Simulation summary

A random alloy of ZrTe1.5S1.5 (P21/m) was studied in r2SCAN+rVV10, where its enthalpy of mixing equals 60.4 meV per atom, its alloy interaction parameter equals 0.322 eV per shared site, its crystal density equals 5.24 g/cc and its volume expansion relative to Vegard's rule equals 4.9 %.
Within r2SCAN+rVV10, H50Si32N18 glass (1.859 g/cc) (remark: a learned potential made the glass) is found to have a minimum thermal conductivity at 300 K (Cahill-Pohl model) of 1.2 W/(m·K), a high-T Cahill-Watson-Pohl minimum thermal conductivity of 1.4 W/(m·K), a compressional wave velocity of 5.72 km/s and a shear wave velocity of 3.05 km/s.
LaGeS3 (P21/c, No. 14) was studied in r²SCAN, where its ε(0) equals 15.4.
C15H6F4Hg2N2O (P21, No. 4) was studied in r2SCAN+rVV10, where its V/N equals 12.4 Å3/atom.
Sn3(PO4)P (P3, No. 143) was studied in r2SCAN+rVV10, where its V/N equals 20.6 Å3/atom.
Within B3LYP, SbAs (R3m) (remark: it relaxed far from the starting structure) is found to have a calculated energy gap of 2.57 eV. Experimentally, it has a band gap of 0 eV (metallic, no gap).
La2Pt3Ge4Si (P-4m2) was studied in r²SCAN, where its ratio of absorption cross-section to particle volume for a small sphere suspended in water at wavelengths of 400 to 700 nm equals 15 μm²/μm³ and its ratio of absorption cross-section to particle volume for a small sphere suspended in water at wavelengths of 700 to 1350 nm equals 4.9 μm²/μm³.
GeSiS4 (I-4, No. 82) was studied in r²SCAN (remark: without LO-TO splitting), where its maximum zone-center phonon frequency (no LO-TO splitting) equals 527 cm-1.
Within vdW-DF2, CaMg2CdO4 (Cmmm, No. 65) ((001) biaxial strain, ε = +1.5%) is found to have an elastic strain energy of 4.457 meV per atom and a mean biaxial stress (tension positive) of 3.667 GPa.
Within derived from the RPA on the volume (on r2SCAN's orbitals), Sc3Al (P63/mmc, No. 194) is found to have a density (RPA) of 3.07 g/cc.
Within r²SCAN, TaCrSi (P-62m, No. 189) is found to have a Ta 5d partial density of states at the Fermi level per eV per Ta atom of 0.19, a Cr 3d partial density of states at the Fermi level per eV per Cr atom of 1.05 and a Si 3p partial density of states at the Fermi level per eV per Si atom of 0.069.
Within r²SCAN, LiScNiPb (F-43m, No. 216) is found to have a splitting of the top two valence bands of 0.00 eV.
Within PBEsol, Mo3Ni2 (C2/m) is found to have a lowest zone-center optical phonon frequency (negative if imaginary) of 123.7 cm-1.
Within r²SCAN, Mg2IrP (Amm2, No. 38) is found to have an Ir 5d orbital occupancy per atom of 8.4, an occupied Ir 5d band center relative to the Fermi level of -2.89 eV, a P 3p orbital occupancy per atom of 4.2 and an occupied P 3p band center relative to the Fermi level of -4.31 eV.
Within mTASK, TlBiTe2 (thallium bismuth ditelluride) (R-3m, No. 166) (using the r2SCAN-rVV10 relaxed structure) is found to have a calculated direct band gap of 1.10 eV.
VSi (P213, No. 198) was studied in r²SCAN, where its electric field gradient (EFG) Vzz at vanadium nuclei equals -0.31 ×10²¹ V/m², its asymmetry parameter η of the V EFG tensor equals 0.00, its absolute value of eQV_zz/h at the vanadium nucleus equals 0.395 MHz, its position of the highest-frequency peak in the vanadium NQR spectrum equals 0.085 MHz, its electric field gradient (EFG) Vzz at silicon nuclei equals -3.51 ×10²¹ V/m² and its asymmetry parameter η of the Si EFG tensor equals 0.00.